r²SCAN gives F3O2Tc2 [#15] a Neel temperature of 135 K, a mean field temperature of 548 K, a Curie Weiss temperature of 199 K, a magnon bandwidth of 360 meV and a fastest magnon speed of 28 km/s. r2SCAN+U gives Ra2MnThO6 [Fm-3m] a Neel temperature of 10 K, a mean field temperature of 16 K, a Curie Weiss temperature of -43 K and a magnon bandwidth of 5.0 meV. r²SCAN predicts that NaPt(SO4)2 [C2/m] has a Neel temperature of 8.9 K, a mean field temperature of 26 K, a Curie Weiss temperature of -39 K, a magnon bandwidth of 17 meV, a fastest magnon speed of 11 km/s and a slowest magnon speed of 0.38 km/s. r²SCAN predicts that dicobalt nitride (Co2N) [#65] (remark: With all its spins parallel, the crystal lies 55 meV per spin above this order in r2SCAN, which is far less than in the model. So its spins don't follow the model, and none of these values can be relied on) has a Neel temperature of 639 K, a mean field temperature of 789 K, a Curie Weiss temperature of -404 K, a magnon bandwidth of 346 meV and a fastest magnon speed of 93 km/s. r²SCAN gives orthorhombic lanthanum orthochromite a Neel temperature of 219 K, a mean field temperature of 308 K, a Curie Weiss temperature of -331 K, a magnon bandwidth of 56 meV and a fastest magnon speed of 19 km/s. In the lab, LaCrO3 (Pnma) shows a Néel temperature of 290 K (perovskite) and a Curie-Weiss temperature of -600 K. r2SCAN+rVV10 gives Br6Na2Tc [#14] a Neel temperature of 6.3 K, a mean field temperature of 18 K and a Curie Weiss temperature of -52 K. r2SCAN+U predicts that FeLa2O6Sn [#148] has a Neel temperature of 5.5 K, a mean field temperature of 14 K, a Curie Weiss temperature of -37 K, a magnon bandwidth of 3.4 meV, a fastest magnon speed of 2.1 km/s and a slowest magnon speed of 0.35 km/s. r2SCAN+U predicts that NiO6SbZn2 [#11] has a Neel temperature of 20 K, a mean field temperature of 64 K, a Curie Weiss temperature of 55 K, a magnon bandwidth of 67 meV, a fastest magnon speed of 4.4 km/s and a slowest magnon speed of 0.24 km/s. r2SCAN+U gives Mn2NbV3O12 [P1] a Neel temperature of 24 K, a mean field temperature of 48 K, a Curie Weiss temperature of 45 K, a magnon bandwidth of 8.6 meV, a fastest magnon speed of 0.40 km/s and a slowest magnon speed of 0.13 km/s. r2SCAN+U gives CoO5SrTa [#15] a Neel temperature of 48 K, a mean field temperature of 71 K, a Curie Weiss temperature of -79 K, a magnon bandwidth of 9.2 meV, a fastest magnon speed of 5.0 km/s and a slowest magnon speed of 2.3 km/s. r2SCAN+U gives LiNbO3-type manganese metatitanate a Neel temperature of 26 K, a mean field temperature of 51 K, a Curie Weiss temperature of -123 K, a magnon bandwidth of 5.4 meV, a fastest magnon speed of 1.7 km/s and a slowest magnon speed of 0.82 km/s. When it is measured, the Néel temperature is 24 K (II) and the Curie-Weiss temperature is -175 K (II, high-pressure modification, magnetic susceptibility). When MnTiO3 (R-3) is measured, the highest magnon energy is 10.7 meV (at 2 K, by inelastic neutron scattering). r²SCAN gives CsMnS3Y [#63] a Neel temperature of 105 K, a mean field temperature of 273 K, a Curie Weiss temperature of -350 K, a magnon bandwidth of 33 meV, a fastest magnon speed of 20 km/s and a slowest magnon speed of 0.77 km/s. r2SCAN+U gives lithium manganese hydroxysulfate (LiMn(SO4)(OH)) [#14] a Neel temperature of 30 K, a mean field temperature of 72 K, a Curie Weiss temperature of -68 K, a magnon bandwidth of 7.7 meV and a fastest magnon speed of 2.8 km/s. r2SCAN+rVV10 predicts that CrS4SnTl [#6] has a Neel temperature of 75 K, a mean field temperature of 179 K, a Curie Weiss temperature of 26 K, a magnon bandwidth of 52 meV and a fastest magnon speed of 12 km/s. r²SCAN gives CuGd2NaS4 [#63] a Neel temperature of 6.7 K, a mean field temperature of 11 K, a Curie Weiss temperature of -15 K, a magnon bandwidth of 0.95 meV, a fastest magnon speed of 0.45 km/s and a slowest magnon speed of 0.12 km/s. r2SCAN+U predicts that CoMgO6Si2 [#15] has a Neel temperature of 12 K, a mean field temperature of 21 K, a Curie Weiss temperature of 12 K, a magnon bandwidth of 6.6 meV, a fastest magnon speed of 0.70 km/s and a slowest magnon speed of 0.55 km/s. r²SCAN gives CoO5RhSr2 [#36] a Neel temperature of 90 K, a mean field temperature of 371 K, a Curie Weiss temperature of -315 K, a magnon bandwidth of 53 meV and a fastest magnon speed of 25 km/s. r2SCAN+U gives O4VZr [#12] a Neel temperature of 9.1 K, a mean field temperature of 17 K, a Curie Weiss temperature of 15 K, a magnon bandwidth of 15 meV, a fastest magnon speed of 1.3 km/s and a slowest magnon speed of 0.25 km/s. r²SCAN predicts that Mg2MnN2 [#12] has a Neel temperature of 647 K, a mean field temperature of 1000 K, a Curie Weiss temperature of -437 K, a magnon bandwidth of 180 meV and a fastest magnon speed of 60 km/s.